{"compound": "SrAg2", "space_group": "Imma, orthorhombic", "method": "GGA-PBEsol", "ω_log [meV]": 9.1, "twice the first moment of the Eliashberg function α²F(ω) [meV²]": 21}
{"compound": "γ-In2Se3", "space_group": "P6_1, hexagonal", "expt.": "volume = 28.22 Å³/atom (diffraction)", "method": "r2SCAN+rVV10", "cell volume per atom [Å3/atom]": 28.9}
{"compound": "Tl2AgGaF6", "space_group": "R-3", "system": "gap: HSE06, wavelength: 589, thickness: 500", "method": "an independent-particle absorption spectrum (r2SCAN+rVV10, shifted to HSE06's gap)", "V_d": 38.7}
{"compound": "InBPSb", "space_group": "P3m1, trigonal", "method": "PET-OMAD-S (machine-learned potential)", "polycrystalline shear modulus in the Voigt-Reuss-Hill approximation [GPa]": 42.56, "E_Hill [GPa]": 107.1, "C11 [GPa]": 131.8, "C12 [GPa]": 41.59, "C13 [GPa]": 34.09, "C33 [GPa]": 187.1}
{"compound": "ordered Sn1.5Ge0.5SiN4", "space_group": "Imm2, orthorhombic", "system": "biaxial ε_∥ = -0.8%, (010) plane", "method": "GGA-PBEsol", "largest Si–ligand distance in the first coordination shell [Å]": 2.031, "strain along the (010) plane normal [%]": 0.435}
{"compound": "half-Heusler HfNiSi", "method": "PET-OMat-S (machine-learned potential)", "longitudinal sound velocity v_l (polycrystalline) [km s⁻¹]": 5.576, "shear sound speed (polycrystalline) [km s⁻¹]": 3.205, "Debye temperature from elastic wave velocities [K]": 420.6}
{"compound": "La2MnGaO6", "space_group": "C2/m, monoclinic", "method": "r2SCAN+U", "cell volume per atom [Å3/atom]": 12.1}
{"compound": "Ba2AlGeF2", "space_group": "P6_3/mmc, hexagonal", "method": "r2SCAN+rVV10", "theoretical E_gap [eV]": 0.00}
{"compound": "RbGeBr3", "space_group": "R3c", "method": "r2SCAN, of the electrons alone, at long wavelengths", "refractive index anisotropy (Δn)": 0.055, "index of refraction": 2.252}
{"compound": "Mg2Zn3Si4As9", "space_group": "C2, monoclinic", "method": "a learned potential, quasi-harmonic to first order, on a structure that the potential relaxed and DFT didn't", "mean linear thermal expansivity at 300 K calculated with a machine-learned force field (MLFF) [ppm/°C]": 5.4, "average linear CTE (300–1000 K, MLIP) [ppm/°C]": 6.1, "Grüneisen γ (300 K, ML potential)": 0.67, "thermal pressure coefficient at 300 K from a machine-learning potential [MPa/K]": 1.12}
{"compound": "Cs2TlNiO4", "space_group": "Cmc21", "method": "r2SCAN+U", "crystallographic density D_x [g/cm³]": 5.81, "E_compound − E_competing phases [meV per atom]": 51}
{"compound": "LaAgSb2", "space_group": "P4/nmm, tetragonal", "expt.": "highest zone-centre phonon = 151 cm⁻¹ (single crystal, 295 K, Raman)", "method": "GGA-PBEsol", "remark": "without LO-TO splitting", "top zone-centre optical mode [cm⁻¹]": 160}
{"compound": "TiWRuCu", "space_group": "P4mm, tetragonal", "method": "r²SCAN", "bulk resistivity × MFP, basal plane [10⁻¹⁶ Ω m²]": 13.03, "bulk resistivity × MFP, c direction [10⁻¹⁶ Ω m²]": 46.62}
{"compound": "rock salt CaSe", "space_group": "Fm-3m, cubic", "system": "biaxial ε_∥ = +2%, (001) plane", "expt.": "unstrained CaSe (Fm-3m): band gap = 3.85 eV", "method": "HSE06@PBE", "theoretical E_gap [eV]": 3.15}
{"compound": "VOF", "space_group": "Pnma, orthorhombic", "expt.": "VOF (rutile, P42/mnm): density = 4.46 g/cm³ (directly observed density)", "method": "r2SCAN+U", "crystallographic density D_x [g/cm³]": 3.97, "E_compound − E_competing phases [meV per atom]": 23}
{"compound": "CaGaGeH", "space_group": "P3m1, trigonal", "method": "GGA-PBEsol", "lowest Γ-point phonon frequency excluding acoustic modes (imaginary reported as negative) [cm⁻¹]": 146.7}